orthorhombic Ni6Cu2Zn (Fmmm, No. 69) by PET-OMat-S (machine-learned potential) -> volume 11.2 Å³ per atom
AlB2-type holmium diboride by revTPSS -> volume 11.7 Å³ per atom [experimental value: volume = 11.85 Å³/atom (diffraction)]
orthorhombic SrThBr6 (Pmma, No. 51), Sr_{i} defect by r²SCAN+rVV10 with HSE06 band edges (remark: further charges may be stable) -> FWHM at 300 K of the luminescence from hole capture by a centre of charge +1 0.42 eV
monoclinic CuBSeS (Cc, No. 9) by r²SCAN + SOC -> intrinsic thermopower along the most conductive direction at 900 K 95 μV/K, thermopower S at 900 K (undoped, direction of second-highest electrical conductivity) -470 μV/K, undoped Seebeck coefficient along the third-best conducting direction at 900 K -653 μV/K
monoclinic Er(IO3)3 (P2_1/c, No. 14) by r2SCAN meta-GGA -> 46 component of the elastic stiffness tensor in Voigt notation -1.5 GPa
monoclinic ordered Sc0.5In0.5N (C2/m, No. 12) by r2SCAN meta-GGA -> average electron effective mass 0.48 m_0
monoclinic lithium indium diphosphate (P2_1, No. 4), electrons in the conduction band by r²SCAN + SOC -> thermopower at 300 K for a doping level of 1e+18 cm⁻³ -415 μV/K, thermopower at 300 K for a doping level of 1e+19 cm⁻³ -224 μV/K, thermopower at 300 K for a doping level of 1e+20 cm⁻³ -75 μV/K
rhombohedral Ag2TeI6 (R-3, No. 148) by r²SCAN+D3(BJ) -> K0 17 GPa
monoclinic Na2AlSi3ON5 (P2_1, No. 4) by r2SCAN meta-GGA -> minimal coincident interface area (MCIA) with GaN(0001) at 2% tolerance 53 Å², in-plane strain for the best simple epitaxial match to (0001)-oriented GaN 14.0 %
tetragonal HoTiGe (P4/nmm, No. 129) by r2SCAN meta-GGA -> first-neighbor distance r(Ti–Ge) 2.75 Å, first-neighbor distance r(Ho–Ge) 2.95 Å
MgPtAu6 (I4/mmm) by r2SCAN meta-GGA -> density of states at the Fermi energy including spin-orbit interaction 0.31 per eV per atom
orthorhombic calcium pyroniobate (Cmc2_1, No. 36), p-type transport by r²SCAN + SOC -> highest power factor normalised by the relaxation time at 300 K 11 ×10¹⁰ W/(m K² s), highest power factor normalised by the relaxation time at 600 K 17 ×10¹⁰ W/(m K² s), highest power factor normalised by the relaxation time at 900 K 21 ×10¹⁰ W/(m K² s)